Simulation summary

r2SCAN+DMFT at 600 K with a fixed double counting run on Mn2TaB4 (Immm), double counting: fixed, kelvin: 600 finished: magnetic ions' share of the states at the poorer edge of the gap by DMFT, taken as 0 if there is no gap or a wide band sets it = 0.00 %
DFT (r2SCAN) run on ordered ZnSiP0.5SbAs0.5 (P1), P1 configuration, 67% heteroatomic pairs finished: volume = 23.6 Å³ per atom
DFT (r2SCAN) run on BiAsN (Cm) finished: powder d = 181 pm/V, largest d with pump and harmonic polarised alike = 262 pm/V, Miller ratio = 0.244 pm/V
HSE06 + SOC run on Sr2Sb2O2Se3 (C2/m) finished: undoped carriers of each sign (600 K) = 7.6e+14 per cm³, undoped carriers of each sign (900 K) = 6.3e+16 per cm³
DFT-PBEsol run on IrTiGe (P-6m2), +1.5% uniaxial strain parallel to [0001] (remark: without LO-TO splitting) finished: top optical phonon = 266 cm⁻¹
DFT (r2SCAN) run on AlN (P6_3mc), W_i diffusion, wurtzite, charge state +2, unpaired electrons: 2 finished: migration barrier (within the (0 0 1) plane) = 1.86 eV, upper bound on the migration barrier (in all three dimensions) = 2.18 eV
optB88-vdW run on AsP (P-3m1) finished: calculated band gap = 0.00 eV [measured: AsP (alloy, Cmce): band gap = 0.23 eV (FTIR absorption)]
r2SCAN+rVV10 run on URhTlSe3 (Cmcm) finished: sizes of spin moments (with spin-orbit coupling, Rh) = 0.20 μB, sizes of spin moments (with spin-orbit coupling, U) = 1.42 μB